strontium cobalt vanadate (I4₁cd), at 600 K; r2SCAN+U; κ_lat (a axis): 1.2 W/(m·K); lattice thermal conductivity κl in the b direction: 1.2 W/(m·K); lattice part of the thermal conductivity along c: 1.4 W/(m·K)
Sr₂Si₅N₈ (Pmn2₁); PBEsol ΔSCF, scaled to measurement; estimated position of the lowest-energy 4f–5d absorption of trivalent cerium: 2.90 eV
Ir3PtSn8 (Pm-3m); HSE06 hybrid DFT; largest normal-mode wavenumber at the simulation cell's Brillouin-zone center: 182.3 cm⁻¹
CuZn₂F₈ (C2/m); r2SCAN meta-GGA; average phonon frequency: 273 cm⁻¹; θD (from mean phonon frequency): 523 K; largest gap in the phonon spectrum: 14 cm⁻¹; E_ZPE: 50.7 meV per atom; specific heat capacity at constant volume cV (T = 298 K): 0.673 J g⁻¹ K⁻¹
MnFe₂Pd₉ (P4/mmm); r2SCAN meta-GGA; net magnetic moment μ: 1.15 μB/atom
PtAg (Pmmn); DFT-LDA; DOS within ~0.2 eV of EF: 0.384 states/eV per atom; average Fermi velocity: 8.059 10⁵ m/s
Zr₄CoPd (P4/mcc); r2SCAN meta-GGA; modulus of rigidity (G): 20.7 GPa; E: 58.9 GPa; Poisson ratio: 0.42; theoretical density: 7.64 g/cm3; bulk modulus B: 125 GPa; Ranganathan–Ostoja-Starzewski anisotropy index: 2.4
MnCoSi₄ (Cmce), gap: HSE06; Meep, on r2SCAN with the gap of HSE06; mask ΔBF between two pitches: 5.4 nm; photomask dense-line image contrast: 94.7 %
CdSe(110) (F4̄3m) grown on Ca₂ZnN₂(001) (I4/mmm); r2SCAN+rVV10 with HSE06 band edges; Ev(CdSe) - Ev(Ca₂ZnN₂): -1.39 eV; Ec(CdSe) - Ec(Ca₂ZnN₂): -1.60 eV
MnZrS₃ (P2₁/m), at 300 K; r2SCAN meta-GGA; κ_lat (a axis): 2.8 W/(m·K); lattice thermal conductivity κl in the b direction: 4.9 W/(m·K); lattice part of the thermal conductivity along c: 4.2 W/(m·K)
Y2MnZnC (P4/mmm); r2SCAN + SOC; magnetocrystalline anisotropy constant: -0.38 MJ/m³; magnetocrystalline energy: -0.23 meV per magnetic atom
Ba₃Fe(BO₃)₃ (R3̄); r2SCAN+U; net magnetic moment μ: 0.00 μB/atom
La3SbN2 (Pmmn); r2SCAN meta-GGA (remark: without LO-TO splitting); highest-frequency Γ mode without LO–TO splitting: 510 cm⁻¹
LiV₂Br₈ (C2/m); r2SCAN+U+rVV10; theoretical band-gap energy: 0.00 eV
FeAlO₄ (P2₁/c); HSE06 hybrid DFT (remark: not the ground state); formation enthalpy: -1.72 eV atom⁻¹
Na₃TeO₃F₃ (R3), at 12 GPa; HSE06 hybrid DFT; lowest q = 0 optical phonon frequency ν_opt (minus sign if imaginary): 148.2 cm⁻¹
NpHO (R3̄m); HSE06 hybrid DFT; theoretical band-gap energy: 1.86 eV
YSc₃Pd₄ (P4/mmm); r2SCAN meta-GGA; Y 4d projected DOS at the Fermi level (states/eV per Y atom): 0.61; Sc 3d projected DOS at the Fermi level (states/eV per Sc atom): 0.71; Pd 4d projected DOS at the Fermi level (states/eV per Pd atom): 0.18
V₂Se₉ (C2/c), (111̄)-oriented surface, terminated by Se over Se and Se; r2SCAN+rVV10; γ_surf: 0.18 J/m^2
gamma-tantalum oxynitride, cobalt atom occupying a tantalum lattice site, site 4i at 0.19 0 0.8; r2SCAN with HSE06 band edges; number of unpaired spins in charge state +2: 0.00; number of unpaired spins in charge state +1: 1; number of unpaired spins in charge state 0: 2; number of unpaired spins in charge state -1: 1; number of unpaired spins in charge state -2: 0.00; number of unpaired spins in charge state -3: 3
Hf₃TaMn₈ (P1); r2SCAN meta-GGA; mean Bader atomic volume of hafnium: 15.2 Å^3; mean Bader atomic volume of tantalum: 18.6 Å^3; mean Bader atomic volume of manganese: 15.1 Å^3
film of CaO(100) (Fm3̄m) on Cu₃NbSe₄(100) (P4̄3m); r2SCAN+rVV10; shortest distance across the interface: 1.84 Å
Cu₂HfTe₃ (C2/m), (100)-oriented surface, terminated by Cu over Te, from the bulk band edges; HSE06 hybrid DFT; valence band maximum below the vacuum level: 4.79 eV
Ca₂LuPt₇P₃ (I4̄m2); SG4; DOS within ~0.4 eV of EF: 0.311 states/eV per atom
Ca7NbSi2N9 (P21/m); r2SCAN meta-GGA; stiffness matrix element C44: 55.5 GPa; stiffness matrix element C55: 76.6 GPa; stiffness matrix element C66: 68.4 GPa; stiffness matrix element C15: -15.5 GPa; stiffness matrix element C25: 8.2 GPa; stiffness matrix element C35: -34.0 GPa
Hf3Pd2Si3 (Cmcm); r2SCAN meta-GGA; NN Si–Si separation: 2.32 Å; minimum Pd–Si interatomic distance: 2.40 Å; minimum Hf–Si interatomic distance: 2.73 Å
sodium hydrogen difluoride (Pnnm), at 300 K; r2SCAN meta-GGA; frequency below which phonons contribute 50% of κL in 100 nm grains: 88 cm⁻¹; frequency below which phonons contribute 90% of κL in 100 nm grains: 175 cm⁻¹
Chevrel phase CdMo₆S₈, (112̄0)-oriented surface, terminated by S over S; r2SCAN meta-GGA; work function Φ: 5.34 eV
LiBa₄Sb₃O₁₂ (Im3̄m); r2SCAN meta-GGA; average QTAIM charge of Li: 0.92 e; average QTAIM charge of Ba: 1.60 e; average QTAIM charge of Sb: 2.99 e; average QTAIM charge of O: -1.36 e
gallium germanium telluride (R3̄m), at 600 K; r2SCAN+rVV10; frequency below which phonons contribute 50% of κL: 47 cm⁻¹; frequency below which phonons contribute 90% of κL: 96 cm⁻¹
C₇H₉NO₆S (P1̄), at 1 GPa; r2SCAN+D3(BJ); lattice constant a: 4.977 Å; length of lattice vector b: 7.312 Å; length of lattice vector c: 11.74 Å; theoretical density: 1.840 g/cm3; avg. NN distance rNN: 1.161 Å; shortest bond length from S to its first coordination sphere: 1.447 Å; vs measured: C7H9NO6S (P-1): a = 5.206, b = 7.577, c = 11.837 Å (single crystal, 293 K, single-crystal X-ray diffraction, on the paper's own axes)
Ni₂Pd₃ (P3̄m1); r2SCAN meta-GGA; net magnetic moment μ: 0.57 μB/atom